DFT results

Within r2SCAN+U, BiMn2O5 in Pbam is found to have a bulk modulus of 145 GPa. When it is measured, the bulk modulus is 138 GPa (synchrotron powder XRD in diamond anvil cell).

Within r2SCAN meta-GGA, La3YTi4O14 in R-3m is found to have a bulk modulus of 192 GPa.

ThGe in Fm-3m, No. 225 was studied in r2SCAN meta-GGA, where its bulk modulus equals 91 GPa.

Within r2SCAN meta-GGA, TaZnGa2 in P4/mmm, No. 123 is found to have a bulk modulus of 139 GPa.

AgC3O4N in Pbca was studied in r2SCAN meta-GGA, where its bulk modulus equals 38 GPa.

Ba2AgAs in R-3m, No. 166 was studied in DFT (PBEsol), where its bulk modulus equals 23 GPa.

CaAg6Sn2 in P4/mmm was studied in SevenNet-l3i5 (machine-learned potential) (remark: doubtful: it relaxed to a cell whose proportions differ from the given one's by over 8%), where its bulk modulus equals 59 GPa.

Within r2SCAN+rVV10, Bi2MnSe4 (manganese bismuth selenide) in C2/m, No. 12 is found to have a bulk modulus of 38 GPa.

Zr4InC3 in P63/mmc was studied in r2SCAN meta-GGA, where its bulk modulus equals 160 GPa.

MnAg2 in P4/nmm, No. 129 was studied in HSE06 hybrid DFT (remark: not the ground state; doubtful), where its bulk modulus equals 76 GPa.

MgZr3Al in Cmcm was studied in r2SCAN meta-GGA, where its bulk modulus equals 84 GPa.

Within r2SCAN+rVV10, Ba9Bi3N2 in P-3m1 is found to have a bulk modulus of 29 GPa.

Within r2SCAN+U, Ca4Mn2O7 in Cmce, No. 64 is found to have a bulk modulus of 117 GPa.

RbPrSe2 in R-3m, No. 166 was studied in r2SCAN+rVV10, where its bulk modulus equals 38 GPa.

SnPb3SSe3 in R3m was studied in PET-OMat-S (machine-learned potential), where its bulk modulus equals 47 GPa.

Within PET-OMat-S (machine-learned potential), CoBiSe in Pmn2_1, No. 31 is found to have a bulk modulus of 94 GPa.

Within r2SCAN+rVV10, Ca6HfO8 in Fm-3m is found to have a bulk modulus of 112 GPa.

Within r2SCAN meta-GGA, Rb3CaZn2F9 in P-3m1, No. 164 is found to have a bulk modulus of 72 GPa.

Within r2SCAN+U, FeScIn2O6 in R3, No. 146 is found to have a bulk modulus of 185 GPa.

BaHfAs2O8 in P-3, No. 147 was studied in MACE-MPA-0+D3(BJ) (machine-learned potential), where its bulk modulus equals 38 GPa.

ZrSnS4 in I-4, No. 82 was studied in PET-OMat-S (machine-learned potential), where its bulk modulus equals 9 GPa.

Within r2SCAN+rVV10, Ca8As5Se in I-4, No. 82 is found to have a bulk modulus of 50 GPa.

C4H8MnN2O6 in C2/c, No. 15 was studied in r2SCAN+U+rVV10, where its bulk modulus equals 23 GPa.

spinel MgIn2O4 in Fd-3m was studied in r2SCAN meta-GGA, where its bulk modulus equals 148 GPa.

Within r2SCAN meta-GGA, PdAl2 in Fm-3m is found to have a bulk modulus of 122 GPa.

Y2NiCu3Al4 in P-4m2, No. 115 was studied in r2SCAN meta-GGA, where its bulk modulus equals 104 GPa.

Within r2SCAN+rVV10, PdSiTe3 in C2/m, No. 12 is found to have a bulk modulus of 23 GPa.

Ga3Rh5O12 in R3, No. 146 was studied in r2SCAN meta-GGA, where its bulk modulus equals 243 GPa.

Within SevenNet-l3i5 (machine-learned potential), Hf3PO in Cmcm, No. 63 (constrained to the Hf3PN lattice) is found to have a bulk modulus of 173 GPa.

Within r2SCAN meta-GGA, Mg3CuGa12 in P4/mmm, No. 123 is found to have a bulk modulus of 62 GPa.

Within r2SCAN meta-GGA, ordered OsGe0.25Si0.75 in R3, No. 146 is found to have a bulk modulus of 215 GPa.

CuMn2(PO4)3 in P-1, No. 2 was studied in r2SCAN+U, where its bulk modulus equals 83 GPa.